{"formula": "BaIn4", "sg": "C2/m", "xc": "DFT (r2SCAN)", "energy above the hull (EAH) [meV atom⁻¹]": 39, "crystal binding energy relative to isolated atoms [eV/atom]": 2.80, "DOS(EF) [per eV per atom]": 0.29, "bare linear specific-heat coefficient γb [mJ/(mol K²)]": 3.45, "crystallographic density Dx [g/cm3]": 6.64}
{"formula": "Ag5Bi2O6", "sg": "#162", "xc": "DFT (r2SCAN)", "energy above the hull (EAH) [meV atom⁻¹]": 19, "crystal binding energy relative to isolated atoms [eV/atom]": 3.35, "DOS(EF) [per eV per atom]": 0.32, "bare linear specific-heat coefficient γb [mJ/(mol K²)]": 9.8, "crystallographic density Dx [g/cm3]": 8.47, "ΔHf (incl. SOC) [eV/atom]": -0.507}
{"formula": "Ba3Sr2Ca4", "sg": "#12", "xc": "DFT (r2SCAN)", "energy above the hull (EAH) [meV atom⁻¹]": 16, "crystal binding energy relative to isolated atoms [eV/atom]": 2.00, "DOS(EF) [per eV per atom]": 0.84, "bare linear specific-heat coefficient γb [mJ/(mol K²)]": 17.91, "crystallographic density Dx [g/cm3]": 2.57}
{"formula": "AgAl5S8", "sg": "F-43m", "xc": "DFT (r2SCAN)", "isochoric heat capacity CV at T = 50 K [J/(mol K)]": 48, "isochoric heat capacity CV at T = 100 K [J/(mol K)]": 139, "isochoric heat capacity CV at T = 200 K [J/(mol K)]": 256, "isochoric heat capacity CV at T = 298 K [J/(mol K)]": 301, "isochoric heat capacity CV at T = 600 K [J/(mol K)]": 336, "isochoric heat capacity CV at T = 1000 K [J/(mol K)]": 344}
{"formula": "V2O5", "sg": "P21/c", "xc": "r2SCAN+U, harmonic, at constant volume", "vibrational heat capacity Cv at 298 K from r2SCAN+U harmonic phonons [J/(mol K)]": 125.3, "expt.": "V2O5 (Pmmn): heat capacity 127.7 J/(mol K) (298.15 K, evaluated compilation)"}
{"formula": "FeB4", "sg": "#58", "xc": "DFT (PBEsol)", "average linear CTE at room temperature [×10⁻⁶ K⁻¹]": 5.594, "heat-capacity-weighted average of the mode Grüneisen parameters at room temperature": 1.361, "heat capacity at constant pressure (300 K) [J/(mol K)]": 74.65, "entropy at 298.15 K [J/(mol K)]": 48.355}
{"formula": "Ca6Al2Sb", "sg": "#71", "xc": "DFT (r2SCAN)", "energy above the hull (EAH) [meV atom⁻¹]": 96, "crystal binding energy relative to isolated atoms [eV/atom]": 2.87, "DOS(EF) [per eV per atom]": 0.64, "bare linear specific-heat coefficient γb [mJ/(mol K²)]": 13.50, "crystallographic density Dx [g/cm3]": 2.40, "ΔHf (incl. SOC) [eV/atom]": -0.401}
{"formula": "LaPd4Au2", "sg": "#139", "xc": "DFT (r2SCAN)", "energy above the hull (EAH) [meV atom⁻¹]": 20, "crystal binding energy relative to isolated atoms [eV/atom]": 4.44, "DOS(EF) [per eV per atom]": 0.37, "bare linear specific-heat coefficient γb [mJ/(mol K²)]": 6.16, "crystallographic density Dx [g/cm3]": 12.45, "ΔHf (incl. SOC) [eV/atom]": -0.566}